First-principles data

Compound & Space group & Case & experiment & Functional & Remark & Highest phonon wavenumber at q = 0 (without LO–TO splitting) [1/cm] \\
\hline
RbScSe$_2$ & P$\bar{3}$m1, No. 164 & - & - & PET-OMAD-S (machine-learned potential) & without LO-TO splitting & 274 \\
MoPt2-type VNi$_2$ & - & - & - & HISS & without LO-TO splitting & 296 \\
Co$_4$PtAl$_5$ & P4/mmm, No. 123 & - & - & HSE06 & without LO-TO splitting & 443 \\
SrGe$_2$O$_5$ & Cmce, No. 64 & - & - & r2SCAN & without LO-TO splitting & 897 \\
chalcopyrite silver gallium sulfide & I$\bar{4}$2d, No. 122 & - & highest zone-centre phonon 368 cm⁻¹ (a transverse E mode) & LAK & without LO-TO splitting & 356 \\
silver copper sulfide & Cmcm, No. 63 & - & - & r2SCAN & without LO-TO splitting & 303 \\
Li$_6$As$_2$O$_6$SeS & R3, No. 146 & - & - & r2SCAN & without LO-TO splitting & 1045 \\
PtCuGa$_2$ & I$\bar{4}$m2, No. 119 & - & - & PET-OMat-S (machine-learned potential) & without LO-TO splitting & 193 \\
CaMg2Sb2 & P-3m1 & at 2 GPa & - & PBEsol & without LO-TO splitting & 254 \\
Ba3MoO6 & C2/m & - & - & r2SCAN & without LO-TO splitting & 759 \\
Ba$_2$CrO$_3$F & P4/nmm, No. 129 & - & - & r2SCAN+U & without LO-TO splitting & 609 \\
MoPd$_3$ & Pmmn, No. 59 & - & - & r2SCAN & without LO-TO splitting & 230 \\
Sn$_3$Se$_4$ & R$\bar{3}$m, No. 166 & - & - & r2SCAN+rVV10 & without LO-TO splitting & 201 \\
delta-AuSn & P6$_3$/mmc, No. 194 & -0.5% uniaxial strain along [0001] & - & PET-MAD-S 1.6 (machine-learned potential) & without LO-TO splitting & 163 \\
SrFe12O19 & P63/mmc & - & SrFe12O19 (hexagonal M-type hexaferrite, P63/mmc): highest zone-centre phonon 734 cm⁻¹ (film, 300 K, Raman) & r2SCAN+D3 & D3 may have made this false; without LO-TO splitting & 707 \\
palladium(II) oxychloride & I4$_1$/amd, No. 141 & - & - & r2SCAN & without LO-TO splitting & 643 \\
Sc$_3$Ni$_2$Zn & P4/mmm, No. 123 & - & - & r2SCAN & without LO-TO splitting & 269 \\
In$_4$Al$_3$As$_2$Sb$_5$ & R3m, No. 160 & - & - & MACE-MPA-0 (machine-learned potential) & without LO-TO splitting & 309 \\
BaBiO(BO$_3$) & C2/m, No. 12 & - & - & r2SCAN & without LO-TO splitting & 1285 \\
NaAlAsH & P63mc & - & - & LDA & without LO-TO splitting & 1626 \\
Cd$_2$SnSiN$_4$ & I$\bar{4}$, No. 82 & - & - & LDA & without LO-TO splitting & 800 \\
LiFeCr$_4$O$_8$ & F$\bar{4}$3m, No. 216 & - & - & r2SCAN+U & without LO-TO splitting & 683 \\
CaTiPt$_2$Ga & I$\bar{4}$m2, No. 119 & - & - & HISS & without LO-TO splitting & 259 \\
langasite-type Sr$_3$Al$_3$NbSi$_2$O$_{14}$ & - & - & - & r2SCAN & without LO-TO splitting & 1000 \\
cadmium cyanamide & R$\bar{3}$m, No. 166 & -0.75% uniaxial strain along [1-100] & - & PBEsol & without LO-TO splitting & 2044 \\
BaCoNiAs2 & I-4m2 & - & - & SevenNet-0 (machine-learned potential) & without LO-TO splitting & 227 \\
MgCaGe2P4 & I-4 & - & - & r2SCAN & without LO-TO splitting & 398 \\
Cs$_2$MgCdBr$_6$ & Fm$\bar{3}$m, No. 225 & - & - & r2SCAN & without LO-TO splitting & 206 \\
MgAl2Ga & I-4m2 & - & - & MACE-MPA-0 (machine-learned potential) & without LO-TO splitting & 238 \\
MgV$_4$O$_9$ & P4/n, No. 85 & - & - & r2SCAN+U & without LO-TO splitting & 1015 \\
TiZr$_2$Zn$_3$ & P4/mmm, No. 123 & - & - & PBEsol & without LO-TO splitting & 234 \\
BaWFeP$_2$ & I$\bar{4}$m2, No. 119 & - & - & PET-OMat-S (machine-learned potential) & without LO-TO splitting & 353 \\